Calculated properties

When Au2ZnGa2 (P-3m1) is calculated with r²SCAN, the electrons per atom (filled shells, Ga 4p) is 2.4 and the band centre from the Fermi level (filled shells, Ga 4p) is -4.34 eV.
When tetragonal Na$_2$CuSiS$_4$ (I-4, no. 82) is calculated with r²SCAN, the net magnetic moment is 0.12 μB per atom.
We ran r²SCAN on V9O21(PO4) (I-4) and found that its energy above hull is 57 meV/atom, its cohesive energy is 5.74 eV/atom and its density is 3.72 g/cm³.
When triclinic Cu$_4$P$_3$S$_4$ (P-1, no. 2) ((001) plane strained biaxially by -2.4%) is calculated with HSE, the calculated band gap is 2.02 eV.
When neutral antisite Zr on the Al sublattice in tetragonal Zr$_3$Au$_2$Al (I4$_1$/amd, no. 141) (48 atoms per supercell, pure elements as reference) is calculated with GGA-PBEsol, the formation energy is 1.52 eV.
When rhombohedral ordered Hf$_{0.25}$Zr$_{0.75}$Se$_2$ (R-3m, no. 166) is calculated with r2SCAN+rVV10, the electron density of states mass is 0.90 m_e, the effective density of conduction states at 300 K is 2.1e+19 per cm³, the distance to the next conduction band is 0.02 eV, the hole mass is 0.39 m_e, the hole density of states mass is 0.97 m_e and the effective density of valence states at 300 K is 2.4e+19 per cm³.
When Sr2RuNbO6 (P4/mmm) is calculated with r²SCAN, the net magnetic moment is 0.12 μB per atom.
We ran revTPSS on FeB-type MnB (Pnma) and found that its volume is 8.2 Å³ per atom. In the lab, it shows a volume of 8.58 Å³/atom (diffraction).
We ran r²SCAN on cubic TaP$_2$O$_7$ (Pa-3, no. 205) and found that its magnetisation is 0.080 T.
When β-cristobalite silicon(IV) oxide (I-42d, no. 122) (+3% strain applied along the [100] axis) is calculated with HSE06+BSE, the binding energy of the lowest direct exciton is 1.324 eV and the refractive index at 589 nm with excitons is 1.508. When unstrained SiO2 (quartz, P3121) is measured, the refractive index is 1.553 (at 589.3 nm, 293 K). When unstrained SiO2 (α-quartz, P3121) is measured, the exciton binding energy is 0.6 eV (single crystal, approximate, absorption edge minus first exciton peak).
When trigonal praseodymium oxysulphide (Pr$_2$O$_2$S) (P-3m1, no. 164) is calculated with r²SCAN (remark: without LO-TO splitting), the highest zone-center phonon frequency is 420 cm⁻¹.
We ran r2SCAN+SOC on monoclinic tin hexaselenohypodiphosphate (Sn$_2$P$_2$Se$_6$) (P2$_1$/c, no. 14) (remark: The undoped crystal's own electrons and holes change the coefficient by 10 μV/K or more up to 10¹⁸ per cm³ at 900 K, and the second set's often at heavier doping and lower temperature too. Those values hang on the gap, and on giving electrons and holes the same relaxation time. r2SCAN usually makes a gap too narrow. HSE06 gives these bands a gap of 1.67 eV) and found that its undoped Seebeck coefficient (best conducting, 900 K) is -575 μV/K, its undoped Seebeck coefficient (second, 900 K) is 35 μV/K and its undoped Seebeck coefficient (third, 900 K) is -410 μV/K.
When UFe₃B₂ (P6/mmm, #191) is calculated with HSE, the volume is 10.2 Å³ per atom. In experiments on it, the volume is 11.04 Å³/atom (diffraction).
We ran PBEsol+SOC on HoFe₃B₂ (P6/mmm, #191) (remark: doubtful) and found that its density of states within about 0.2 eV of the Fermi level is 1.356 states/eV per atom.
When tetragonal Cu$_5$AuGe$_2$ (I4/mmm, no. 139) is calculated with r²SCAN, the field gradient Vzz (Ge) is 3.08 ×10²¹ V/m², the field gradient's asymmetry (Ge) is 0.41, the quadrupole coupling size (Ge) is 14.6 MHz and the highest NQR line (Ge) is 2.40 MHz.
When witherite (barium carbonate) (gap: HSE06, wavelength: 589, thickness: 500) is calculated with r2SCAN with independent particles and HSE06's gap, where absorption reaches 1 per μm (remark: 0.90 eV above the gap), the photon energy at which absorption reaches 1 per μm is 7.19 eV.
When Na3Fe(CO3)(PO4) (P21/m) is calculated with r2SCAN+U (remark: without LO-TO splitting), the highest zone-center phonon frequency is 1533 cm⁻¹.
When cubic NpSn$_3$ (Pm-3m, no. 221) is calculated with r²SCAN, the colour CIELAB (L*) is 86, the colour CIELAB (a*) is -1, the colour CIELAB (b*) is 4 and the colour CIELAB (C*) is 4.
When hexagonal AlTi$_4$N$_2$S (P-6m2, no. 187) is calculated with r²SCAN, the field gradient Vzz (Al) is -4.41 ×10²¹ V/m², the field gradient's asymmetry (Al) is 0.00, the quadrupole coupling size (Al) is 15.6 MHz, the highest NQR line (Al) is 4.69 MHz, the field gradient Vzz (N) is 0.17 ×10²¹ V/m² and the field gradient's asymmetry (N) is 0.00.
We ran GGA-PBEsol on Cu2HgSiS4 (I-42m) and found that its elastic constant C13 is 71.31 GPa, its elastic constant C33 is 105.4 GPa, its elastic constant C44 is 39.68 GPa, its Poisson's ratio (Hill average) is 0.340, its longitudinal speed of sound in a polycrystal is 4.845 km/s and its transverse speed of sound in a polycrystal is 2.384 km/s.
When tetragonal BaPdTe (I4$_1$md, no. 109) is calculated with r2SCAN+rVV10 with HSE06 band edges, the p type limit above valence band is -0.73 eV and the n type limit below conduction band is -0.42 eV.
When monoclinic TiRhAu$_4$ (Cm, no. 8) is calculated with r²SCAN, the bulk modulus is 146 GPa.
We ran r2SCAN+U shifted to the HSE06 gap on monoclinic Zn$_2$VWO$_6$ (P2$_1$/c, no. 14) and found that its calculated onset above band gap is 0.26 eV, its direct absorption at 589 nm is 2.8 per μm and its efficiency of an ideal solar cell 0.5 μm thick by direct absorption is 25.2 %.
When Sr3TeSe2 (P-3m1) is calculated with HSE, the electronic permittivity is 4.92, the refractive index is 2.22, the birefringence is 0.008, the reflectance below the gap is 0.143 and the electronic polarisability is 26.4 Å³ per formula unit.
We ran r²SCAN on orthorhombic BaSn$_2$O$_3$ (Pnn2, no. 34) and found that its electrons per atom (filled shells, Ba 5p) is 5.9, its band centre from the valence band top (filled shells, Ba 5p) is -12.42 eV, its electrons per atom (filled shells, Sn 5s) is 1.4, its band centre from the valence band top (filled shells, Sn 5s) is -5.26 eV, its electrons per atom (filled shells, Sn 5p) is 1.4 and its band centre from the valence band top (filled shells, Sn 5p) is -3.30 eV.
When tetragonal BaScNi$_4$P$_4$ (P4/mmm, no. 123) is calculated with r²SCAN, the wavelength (dip in reflectance) is 610 nm and the reflectance (dip in reflectance) is 33 %.
When an O-site vacancy in monoclinic C$_9$H$_7$NO$_4$Zn (C2/c, no. 15) (8f site at (0.06, 0.1, 0.57), in equilibrium with the host's decomposition products) is calculated with r2SCAN+rVV10 with HSE06 band edges, the formation energy with Fermi level in mid gap is 1.93 eV.
We ran r2SCAN+U+rVV10 on RbMnICl6 (Cm) and found that its formation energy is -1.08 eV per atom.
We ran r²SCAN on orthorhombic Fe$_3$Co$_5$ (Amm2, no. 38) and found that its states at the Fermi level is 0.66 per eV per atom.
We ran r²SCAN on hexagonal GdBiO$_3$ (P6$_3$cm, no. 185) and found that its density is 8.41 g/cm³, its energy above competing phases is 147 meV/atom and its cohesive energy is 5.35 eV/atom.
When orthorhombic Sc$_3$ZnAl (Cmcm, no. 63) is calculated with r²SCAN, the mean field temperature is 486 K, the Curie Weiss temperature is 486 K and the magnon bandwidth is 708 meV.
When Ta replacing Ni in wolframite-type nickel(II) molybdate (P2/c, no. 13) (1-in-4 replacement) is calculated with r2SCAN+rVV10 (remark: not the ground state), the largest spin moment on one atom is 1.575 μB.